WC predicts that iron disilicide (FeSi2) [#225] has a volume of 12.9 Å³ per atom. Experiment gives FeSi2 (P4/mmm) a volume of 12.47 Å³/atom (diffraction).

rVV10 gives Mo1 S6 Te4 W4 [#8] a bulk modulus of 46 GPa.

PET-OMat-S (machine-learned potential) predicts that As1 Ge1 Ta1 [#129] has a shear modulus (Hill average) of 81.37 GPa, a Young's modulus (Hill average) of 204.8 GPa, an elastic constant C11 of 216.5 GPa, an elastic constant C12 of 111.4 GPa, an elastic constant C13 of 80.60 GPa and an elastic constant C33 of 297.7 GPa.

r2SCAN gives N2 O1 Zr2 [#1] a hole mass (at 16° from [1−11]) of 1.4 m_e, a hole mass (at 20° from the normal to the ab plane) of 2.6 m_e and a hole mass (at 9° from [110]) of 5.1 m_e.